Computed values

We ran r2SCAN+rVV10 on tetragonal AgCuZnAlSe$_{4}$ (I$\bar{4}$) and found that its lightness L* is 43, its redness a* is -1, its least plasma energy over polarisations is 2.36 eV, its ratio of the second-greatest to the greatest of the three principal plasma energies is 0.98, its plasmonic quality −ε1/ε2 at 1064 nm is 0.62 and its reflectance at 1064 nm is 41 %.
When CsNaF3 (C2/m) is calculated with r2SCAN, the electron density of states mass is 32 m_e, the effective density of conduction states at 300 K is 4.6e+21 per cm³, the hole mass is 16 m_e, the hole density of states mass is 18 m_e, the effective density of valence states at 300 K is 1.9e+21 per cm³ and the distance to the next valence band is 0.00 eV.
We ran r2SCAN with HSE06 band edges on nitrogen incorporated on the oxygen sublattice (N$_\text{O}$) in lithiowodginite (LiTa$_{3}$O$_{8}$) (8f (0.12, 0.2, 0.6)) and found that its emission width at 300 K (electron capture at charge 0) is 0.72 eV.
We ran r2SCAN on Ag2CdSiS4 (I-42m) and found that its rms displacement along one axis (Si, 0 K) is 4.9 pm, its rms displacement along one axis (Si, 300 K) is 9.9 pm, its rms displacement along one axis (S, 0 K) is 5.4 pm, its rms displacement along one axis (S, 300 K) is 12.5 pm, its rms displacement along one axis (Ag, 0 K) is 5.8 pm and its rms displacement along one axis (Ag, 300 K) is 19.4 pm.
We ran MACE-MPA-0 (machine-learned potential) on hexagonal CsScTe$_{2}$ (P6$_{3}$/mmc) and found that its lowest optical phonon at the zone centre (negative if imaginary) is 27.86 cm⁻¹.
When TlReF6 (C2/m) is calculated with r2SCAN shifted to the HSE06 gap, the refractive index at 589 nm (at 4° from a) is 1.05, the refractive index at 589 nm (along b) is 1.41 and the refractive index at 589 nm (nearly perpendicular to the ab plane) is 1.67.
We ran r2SCAN+D3(BJ) on tetragonal Fr$_{2}$CuF$_{5}$ (P4/mmm) and found that its energy of formation is -2.38 eV/atom.
We ran r2SCAN shifted to the HSE06 gap on rhombohedral Ba$_{2}$NH (barium nitride hydride) (R$\bar{3}$m) and found that its theoretical onset above band gap is 0.27 eV, its onset of direct absorption at 10 per μm is 2.82 eV, its direct absorption at 589 nm is 0.00 per μm and its efficiency of an ideal solar cell 0.5 μm thick by direct absorption is 14.5 %.
We ran HSE06 on orthorhombic Rb$_{2}$LiAsO$_{4}$ (Cmc2$_{1}$) and found that its electronic permittivity is 2.50, its refractive index is 1.58, its birefringence is 0.007, its reflectance below the gap is 0.051 and its electronic polarisability is 10.6 Å³ per formula unit.
We ran r2SCAN on tetragonal ZrCuGe (I4/mmm) and found that its bulk modulus is 141 GPa.
We ran r2SCAN on WZ aluminum arsenide (-2.4% uniaxial deformation along [0001]) and found that its volume is 22.5 Å³/atom. When unstrained AlAs (F-43m) is measured, the volume is 22.67 Å³/atom (diffraction).
When triclinic Bi$_{2}$V$_{3}$(PO$_{4}$)$_{6}$ (P1) is calculated with r2SCAN+U, the volume is 12.8 Å³/atom.